| Compound | Symmetry | System | Method | Remark | Result | experimental value |
|---|---|---|---|---|---|---|
| BaSeS | Cmcm, no. 63 | - | rev-vdW-DF2 | - | electron effective mass 0.73 m0 | - |
| CuMg2InS4 | I-42m, no. 121 | Li_Mg | r²SCAN with HSE06 band edges | further charges may be stable | (−1/0) level relative to the valence band maximum 0.60 eV; (−1/0) level's depth below the conduction band minimum 1.80 eV | - |
| Ag2AuGe | F-43m, no. 216 | - | r2SCAN | - | Ag 4d partial density of states at the Fermi level per eV per Ag atom 0.036; Au 5d partial density of states at the Fermi level per eV per Au atom 0.063; Ge 4s partial density of states at the Fermi level per eV per Ge atom 0.022; Ge 4p partial density of states at the Fermi level per eV per Ge atom 0.40 | - |
| defect chalcopyrite CdIn2Te4 | I-4 | - | optB88-vdW | - | V/N 36.2 Å³/atom | volume = 34.10 Å³/atom (diffraction) |
| zircon-type hafnium orthosilicate | - | B_Si–B_Si complex | HSE06 | - | complex binding energy (energy released on pairing) for E_F = E_v + E_g/2 -0.15 eV; complex binding energy (energy released on pairing) for n-type limit, E_F = E_c -0.15 eV | - |
| tungsten dioxide (WO2) | Fm-3m, no. 225 | (001)-plane biaxial strain: -1% | r2SCAN | - | lowest zone-center optical phonon frequency (negative if imaginary) -224.0 cm⁻¹ | - |
| VAu | P2/m, no. 10 | - | SevenNet-l3i5 (machine-learned potential) | - | E_f 0.09 eV per atom | - |
| KCuCoCl5 | C2/c, no. 15 | - | r²SCAN+U+rVV10 shifted to the HSE06 gap | - | static refractive index n(0) 1.86; optical dielectric constant 3.46; RI at 589 nm 2.03; long-wavelength birefringence 0.263; Δn(589 nm) 0.527; threshold energy for direct absorption of 1 per micrometer 2.28 eV | - |
| C12H14CdN4O7S | Cc, no. 9 | - | r²SCAN+rVV10 | - | N 2p orbital occupancy per atom 2.6; band center ε_2p − E_VBM of occupied N states -6.00 eV; H 1s orbital occupancy per atom 0.6; band center ε_1s − E_VBM of occupied H states -5.66 eV; S 3p orbital occupancy per atom 4.0; band center ε_3p − E_VBM of occupied S states -2.56 eV | - |
| La5S6 | C2/m | - | r²SCAN+rVV10 | - | spectral width of the hyperbolic regime 0.00 eV; avg. Im ε_inter for λ from 800 to 2500 nm 6.3 | - |
| MgMnBr6 | P-31m, no. 162 | - | r²SCAN+U+rVV10 | - | electron effective mass 2.60 m0 | - |
| Mg3MnIr2 | Fd-3m, no. 227 | - | r2SCAN | - | mean atoms-in-molecules (AIM) basin volume for Mg 7.1 Å³; mean atoms-in-molecules (AIM) basin volume for Mn 11.4 Å³; mean atoms-in-molecules (AIM) basin volume for Ir 34.5 Å³ | - |
| Ti2Rh3In2 | R-3m, no. 166 | - | r2SCAN | - | Drude plasma frequency 3.36 eV; rms electron group velocity at E_F 4.45 ×10⁵ m/s; ρλ 21.4 ×10⁻¹⁶ Ω m²; minimum plasma frequency 3.11 eV; maximum Drude plasma frequency 3.80 eV; ρλ along the most favorable axis 17.1 ×10⁻¹⁶ Ω m² | - |
| ordered Hf0.5Zr0.5O2 | Pc, no. 7 | Sc_Hf–Al_Zr complex, chemically ordered alloy | r2SCAN | the host may rearrange around Al_Zr–Sc_Hf(0); Al_Zr–Sc_Hf can rearrange into a lower defect | (−2/0) level relative to the valence band maximum 0.63 eV | - |
| MgFeF6 | P-1, no. 2 | - | r²SCAN+U | - | phonon free energy F_ph(50 K) 56 meV/atom; phonon free energy F_ph(100 K) 55 meV/atom; phonon free energy F_ph(200 K) 44 meV/atom; phonon free energy F_ph(298 K) 25 meV/atom; phonon free energy F_ph(600 K) -71 meV/atom; phonon free energy F_ph(1000 K) -255 meV/atom | - |
| Ni2VGe | P4/mmm, no. 123 | - | r2SCAN | - | magnetization M 0.61 μ_B/atom | - |
| ordered Hf0.5Zr1.5BiP | P3m1, no. 156 | - | r2SCAN | - | real part of the dielectric function at 633 nm 5.4; imaginary part of the relative permittivity at 633 nm 18 | - |
| Ag2MgF4 | Cmmm, no. 65 | - | r2SCAN | - | hole effective mass along the a axis 0.77 m0; hole effective mass along the c axis 1.8 m0 | - |
| Ca3Zn8In3 | Immm, no. 71 | - | r2SCAN | - | V/N 20.3 Å³/atom | - |
| Ca2CdN2 | I4/mmm, no. 139 | - | r2SCAN | - | electron effective mass 0.85 m0 | - |
| Rh6Zn5In | Immm, no. 71 | - | r2SCAN | - | bulk modulus B_0 191 GPa | - |
| Ni6RuPt | P4/mmm, no. 123 | - | r²SCAN+SOC | - | orbital moment of Pt for c-axis magnetisation 0.127 μ_B; local orbital moment on Pt for spin quantisation along the a axis 0.127 μ_B | - |
| K3TiF6 | P-1, no. 2 | - | r²SCAN+U | - | fully spin-polarised energy range at the top of the valence band 4.61 eV; width of the fully spin-polarized energy window above the CBM 0.64 eV | - |
| NiAuF | Cmc2_1, no. 36 | - | r2SCAN | - | Ni 3d partial density of states at the Fermi level per eV per Ni atom 0.54; Au 5d partial density of states at the Fermi level per eV per Au atom 0.070; F 2p partial density of states at the Fermi level per eV per F atom 0.039 | - |